Simulation summary

| formula | space group | system | lab value | theory | remark | result |
|---|---|---|---|---|---|---|
| Sr6Pt2Au | P-31m | -2.4% biaxial strain in the (0001) plane | - | DFT-r2SCAN | - | lattice constant a 7.349 Å; lattice constant c 7.303 Å; density 5.410 g/cm³; mean distance to the nearest neighbour 3.006 Å; shortest distance from Sr to its first shell of neighbours 2.989 Å; longest distance from Sr to its first shell of neighbours 3.139 Å |
| magnesium zinc oxide Mg$_2$ZnO$_3$ | P$\bar{3}$m1 | T = 300 K | - | DFT-r2SCAN | - | frequency below which heat is carried (50%) 118 cm-1; frequency below which heat is carried (90%) 377 cm-1 |
| ordered Ta$_{0.5}$Nb$_{2.5}$Ru$_2$ | C2/m | - | - | DFT-r2SCAN | - | states at Fermi level with spin-orbit coupling 0.69 per eV per atom; cohesive energy with spin-orbit coupling 6.66 eV/atom |
| barium gold indium germanide Ba$_2$Au$_4$InGe$_3$ | P$\bar{4}$m2 | - | - | DFT-r2SCAN | - | elastic constant (C11) 108 GPa; elastic constant (C12) 41.3 GPa; elastic constant (C13) 61.5 GPa; elastic constant (C33) 102 GPa; elastic constant (C44) 35.3 GPa; elastic constant (C66) 22.5 GPa |
| zinc-blende ZnTe(100)/cubic InAs(100) heterostructure, fit 3 | - | - | - | r²SCAN+rVV10 with HSE06 band edges | this method missed its lab check | conduction offset (film less substrate) 1.89 eV |
| BaMg4Sn2 | P42/mnm | - | - | DFT-r2SCAN | - | bulk modulus 41 GPa |
| rhombohedral FeBO$_3$(0001)/trigonal HfS$_2$(0001) heterostructure | - | - | - | r²SCAN+rVV10 with HSE06 band edges | - | valence offset (film less substrate) -2.09 eV; conduction offset (film less substrate) -0.207 eV |
| bismuth telluride Bi$_2$Te$_3$ | R$\bar{3}$c | - | Bi2Te3 (R-3m): shear modulus 18 GPa (polycrystal, 300 K, resonant ultrasound), Young's modulus 32 GPa, bulk modulus 37.4 GPa (at room temperature); Bi2Te3 (hexagonal, R-3m): density 7.74 g/cm³ (298 K) | r²SCAN+rVV10 | - | shear modulus 9.8 GPa; Young's modulus 27.3 GPa; Poisson ratio 0.39; density 7.05 g/cm³; hydrostatic bulk modulus 41.8 GPa; universal anisotropy index 0.57 |
| magnesium vanadium cobalt antimonide MgV$_2$Co$_3$Sb$_3$ | Cc | - | - | DFT-r2SCAN | - | formation energy -0.3 eV/atom |
| ordered RbYSe$_{0.5}$S$_{1.5}$ | P3m1 | - | - | r²SCAN+rVV10 | - | electron mass (in the ab plane) 0.54 m_e; electron mass (along c) 0.69 m_e |
| intermetallic Mg$_3$RuPd$_2$Sn$_3$ | P$\bar{6}$2m | - | - | DFT-r2SCAN | - | interband ε2 (3 eV) 15; interband ε2 (5 eV) 7.8 |
| Cs4Y3ScTe8 | R-3m | - | - | r²SCAN+rVV10 | - | energy above hull 7 meV/atom; cohesive energy 4.14 eV/atom; density 5.08 g/cm³; formation energy with spin-orbit coupling -1.612 eV/atom |
| intermetallic MnFeCo$_3$Pt$_3$ | P4mm | - | - | MACE-MPA-0 (machine-learned potential) | - | volume 13 Å³/atom |
| intermetallic Pd$_4$AgHg$_3$ | P4/mmm | - | - | DFT-r2SCAN | - | magnetic moment 0.0 μB/atom |
| ordered Ba$_{0.5}$Sr$_{0.25}$Ca$_{0.25}$S | P2/m | - | - | DFT-HSE06 | - | lowest optical phonon at the zone centre (negative if imaginary) 69.43 cm⁻¹ |
| intermetallic Co$_2$AlRu$_3$Cu$_2$ | I4mm | - | - | DFT-r2SCAN | - | density 9.549 g/cm³; mean distance to the nearest neighbour 2.549 Å; lattice constant a 3.638 Å; lattice constant c 15.12 Å; mean distance from Ru to its 12 nearest neighbours 2.602 Å; mean distance from Al to its 12 nearest neighbours 2.620 Å |